NiRhPtAl [I4̄m2, #119] by r²SCAN → cell volume per atom 13.3 Å³ per atom
MgTlO₆I [P312, #149], P = 4 GPa by r²SCAN → cell volume per atom 11.8 Å³ per atom
Cu5ZnO8 [F-43m] by r²SCAN → cell volume per atom 10.0 Å³ per atom
Cs2RbCl3 [P-3m1] by HSE → cell volume per atom 41.2 Å³ per atom
Mg₃GaSn₄ [Pmmm, #47], biaxially strained by +0.5% in the (001) plane by r²SCAN → cell volume per atom 23.3 Å³ per atom
Ba₆AuZn₂N [P2₁/c, #14] by r²SCAN → cell volume per atom 38.4 Å³ per atom
Li₂HgPdF₈ [Cmmm, #65] by r²SCAN → cell volume per atom 12.4 Å³ per atom
Al₅P₃Sb₂ [R3m, #160], biaxially strained by -4.5% in the (101̄0) plane by r²SCAN → cell volume per atom 22.5 Å³ per atom
Rb₂Al₂BiAsH₂ [Pm, #6], -1.6% [010] uniaxial strain by HSE → cell volume per atom 25.9 Å³ per atom
CdI₃ [C2, #5] by GGA-PBEsol → cell volume per atom 42.8 Å³ per atom
RhPd₃Sn₂ [Pmc2₁, #26] by r²SCAN → cell volume per atom 16.6 Å³ per atom
tetragonal SrSnO₃ [I4/mcm, #140], P = 3 GPa by GGA-PBEsol → cell volume per atom 12.9 Å³ per atom; vs observed: SrSnO3 (Pnma) at ambient pressure: volume 13.13 Å³/atom (diffraction)
CaSc5V3 [P63/mcm] by r²SCAN → cell volume per atom 22.8 Å³ per atom
AuCuSb₂O₂Se₂ [P4̄m2, #115] by TM → cell volume per atom 16.7 Å³ per atom
ScInAl₂N₄ [P2/m, #10] by HSE → cell volume per atom 10.1 Å³ per atom
Be₂Mg₃Se₂Te₃ [R3m, #160], biaxially strained by -1% in the (0001) plane by SCAN+rVV10 → cell volume per atom 25.7 Å³ per atom
Mg₂ScAs₂ [P3̄m1, #164], biaxially strained by -1% in the (101̄0) plane by HSE06+D3(BJ) → cell volume per atom 19.4 Å³ per atom
Mg₂RhAl₃ [R3̄m, #166], P = 20 GPa by PET-MAD-S 1.6 (machine-learned potential) → cell volume per atom 14.1 Å³ per atom
HfZrSi₄C₆ [Cm, #8], biaxially strained by +2% in the (001) plane by r²SCAN → cell volume per atom 12.3 Å³ per atom
RbSrMgBr₅ [C2/c, #15] by r²SCAN+rVV10 → cell volume per atom 37.3 Å³ per atom
MoTa₃Co₇Cu [P3m1, #156] by GGA-PBEsol → cell volume per atom 12.2 Å³ per atom
W2TiMoTe8 [P3m1], +0.8% uniaxial strain along [1-100] by r²SCAN+rVV10 → cell volume per atom 26.4 Å³ per atom
Si₇Ge₉ [P3m1, #156] by Tersoff (force field) → cell volume per atom 21.4 Å³ per atom
LiIr2AgO6 [R3], +2% uniaxial strain along [11-20] by MACE-MPA-0 (machine-learned potential) → cell volume per atom 11.0 Å³ per atom
TlLu2F7 [Cmmm] by r²SCAN → cell volume per atom 16.3 Å³ per atom
La3Li3Sb4 [I-43d] by GGA-PBEsol → cell volume per atom 24.2 Å³ per atom
LaGaBi₂ [P6/mmm, #191] by GGA-PBEsol → cell volume per atom 28.6 Å³ per atom; vs observed: volume 29.10 Å³/atom (295 K, diffraction)
Li₂Dy₂HfS₆ [C2/m, #12] by r²SCAN → cell volume per atom 21.6 Å³ per atom
TiIrAl [P6₃/mmc, #194] by r²SCAN → cell volume per atom 14.8 Å³ per atom
BaMn₂(PO₄)₂ [C2, #5] by r²SCAN+U → cell volume per atom 15.2 Å³ per atom
CaPt₈ [I4/mmm, #139] by r²SCAN → cell volume per atom 15.9 Å³ per atom
Bi₂SeS₂ [Immm, #71] by r²SCAN+rVV10 → cell volume per atom 29.5 Å³ per atom